DFT results

compound, space group, case, functional, remark, result, experimental value
Ba3Rh4Ge16, I4/mmm, -, DFT-r2SCAN, -, unscreened plasma energy of the conduction electrons 3.10 eV; lowest of the three principal unscreened plasma energies 2.52 eV; opaque-surface solar absorptance α_sol 43 %; luminous transmittance of a 10 nm thick film 22 %; interband ε_2 averaged over 800–2500 nm 36, -
W4Ru, I4/mmm, -, DFT-PBEsol, -, bulk modulus B_0 316 GPa, -
La2TeF4, R-3m, calculated at 600 K, DFT-r2SCAN, -, phonon frequency below which 50% of the heat is carried 59 cm-1; phonon frequency below which 90% of the heat is carried 150 cm-1, -
double perovskite Ba2MgMoO6, -, fluorine on the oxygen site, r2SCAN with HSE06 band edges, further charges may be stable, PL band width W(300 K) for hole capture by the 0 state 0.64 eV, -
ScInS3, Cmc21, holes, HSE06 with spin–orbit coupling, -, maximum PF/τ at 900 K with a Seebeck coefficient of at least 100 μV/K in magnitude 22 ×10¹⁰ W/(m K² s), -
Hf2Ni2Ir4B, I4/mmm, -, DFT-r2SCAN, -, mean net atomic charge of Hf from Bader analysis 1.89 e; mean net atomic charge of Ni from Bader analysis -0.05 e; mean net atomic charge of Ir from Bader analysis -0.96 e; mean net atomic charge of B from Bader analysis 0.14 e, -
Cu2FeSnSe4, I-42m, -, DFT-r2SCAN, -, per cent change in a-axis length for a unit-cell volume change of 1 per cent 0.31; percent c-axis strain at 1% volumetric strain 0.38, -
monoclinic wolframite ScNbO4, -, -, DFT-HSE06, -, computed bandgap 5.1 eV, "band gap = 4.8 eV (monoclinic wolframite-type, powder, UV-vis diffuse reflectance)"
Ag2AlBSe4, I-4, -, r2SCAN shifted to the HSE06 gap, -, ordinary index n_o at 589 nm (E ⊥ c) 2.80; RI at 589 nm (along c) 2.73, -
MnZn4, C2/m, -, DFT-r2SCAN, -, Mn 3d PDOS at E_F (states/eV/Mn atom) 0.61; Zn 3d PDOS at E_F (states/eV/Zn atom) 0.008, -
Sc2TaPt9, P4/mmm, -, DFT-r2SCAN, -, colour parameter L* 81; a* value -3; b* -1; CIELAB chroma 3, -
NaCoTiSe3, P21/m, -, DFT-r2SCAN, -, electric field gradient (EFG) V_zz at sodium nuclei 0.58 ×10²¹ V/m²; electric field gradient asymmetry η at the sodium nucleus 0.13; magnitude of e²qQ/h at the Na site 1.45 MHz; highest nuclear quadrupole resonance frequency of sodium 0.725 MHz; electric field gradient (EFG) V_zz at cobalt nuclei 2.52 ×10²¹ V/m²; electric field gradient asymmetry η at the cobalt nucleus 0.72, -
Al2VO4, Cmcm, -, r2SCAN+U, -, bulk modulus B_0 213 GPa, -
SrRh3O6, C2/m, -, DFT-r2SCAN, -, shear elastic modulus 45 GPa; elastic modulus (E) 118 GPa, -
Ce3GaS6, Cmc21, -, DFT-r2SCAN, -, magnetisation μ_0M 0.14 T, -
MgZn4O5, P3m1, hydrogen interstitial, DFT-HSE06, -, E(+/0) - E_VBM 2.67 eV; E_CBM - E(+/0) 0.05 eV, -
Nb2WCr, P4/mmm, -, DFT-r2SCAN, -, 450 nm reflectance 58 %; 550 nm reflectance 57 %; 633 nm reflectance 57 %; 650 nm reflectance 57 %, -
LaRhAg, Cmcm, -, DFT-r2SCAN, -, density of states at the Fermi level 0.52 per eV per atom, -
Cu2ZnSiS4, Pmn21, "Cu on Zn's site, in the growth that favours it most", r2SCAN with HSE06 band edges, -, formation energy in the 0 charge state with the Fermi level at the valence band maximum 0.74 eV; formation energy in the -1 charge state with the Fermi level at the valence band maximum 0.88 eV, -
ScInTe3, Cmc21, "fluorine on the tellurium site, lattice site 4a (0 0.4 0.69), growth environment most favourable for its incorporation", r2SCAN+rVV10 with HSE06 band edges, -, E_form (E_F at midgap) 1.30 eV, -
Sc2N, I41/amd, -, r2SCAN-L, doubtful: it includes the strain energy of another functional's geometry, formation energy from the elements -1.4 eV per atom, -
CaMgCo2N2, P-4m2, -, DFT-PBEsol, -, bulk modulus B_0 128 GPa, -
SrPd4O8, R-3m, calculated at 300 K, DFT-r2SCAN, -, lattice thermal conductivity κ_L 8.9 W m-1 K-1; κ_L (isotopically pure) 9.0 W m-1 K-1; κ_L at 100 nm grain size 6.4 W m-1 K-1; phononic thermal diffusivity 4.2 mm²/s; C_V per unit volume 2.09 MJ/(m³ K); heat-capacity-weighted anharmonic linewidth (% of frequency) 1.4, -
HfPd2In, P4/mmm, +1.6% isotropic strain within the (001) plane, DFT-HSE06, without LO-TO splitting, ω_max(Γ) 167 cm-1, -
Pb3ZrTi2O9, Cm, -, DFT-r2SCAN, -, C46 6.8 GPa, -
NaCuHfSe3, Pnma, -, DFT-HSE06, -, "Λ_50 at 300 K (phonon BTE, HSE06) 16.7 nm; κ_L,avg (300 K, isotopically pure, BTE, HSE06) 1.27 W m-1 K-1; proportion of heat-carrying phonon scattering due to 4-phonon interactions at 300 K (Peierls-Boltzmann equation, HSE06 hybrid functional) 16.0 %", -
BiFeIn2O6, R3, -, r2SCAN+U, -, energy above the ground-state hull 94 meV per atom; density 7.57 g/cc; E_form (SOC) -1.595 eV per atom, -
monolayer BiOBr supported on IrO2 (110), -, -, r2SCAN+rVV10 with HSE06 band edges, "the sheet didn't stay whole; this method failed a lab check: a barrier's change between two contacts, against spectra", hole barrier height 3.111 eV, -
Ba3Cu2O5, Immm, calculated at 300 K, DFT-r2SCAN, -, lattice thermal conductivity κ_L in the a direction 4.4 W m-1 K-1; lattice thermal conductivity along [010] 5.0 W m-1 K-1; κ_L along c 4.2 W m-1 K-1, -
Ca2(Se2O5)(SeO3), P-1, "lithium on the calcium site, 2i site, fractional coordinates 0.21, 0.34, 0.04, growth regime where this defect forms most readily", r2SCAN with HSE06 band edges, -, formation energy in the +1 charge state with the Fermi level at the valence band maximum 1.02 eV; formation energy in the 0 charge state with the Fermi level at the valence band maximum 1.41 eV; formation energy in the -1 charge state with the Fermi level at the valence band maximum 2.85 eV, -
BaPdZnSn2, I-4m2, -, DFT-r2SCAN, -, electric field gradient (EFG) V_zz at barium nuclei 0.37 ×10²¹ V/m²; electric field gradient asymmetry η at the barium nucleus 0.00; magnitude of e²qQ/h at the Ba site 2.08 MHz; highest nuclear quadrupole resonance frequency of barium 1.04 MHz; electric field gradient (EFG) V_zz at palladium nuclei -1.14 ×10²¹ V/m²; electric field gradient asymmetry η at the palladium nucleus 0.00, -
C7H5ON, P-1, -, r2SCAN+rVV10, -, electron effective mass 1.90 m_0, -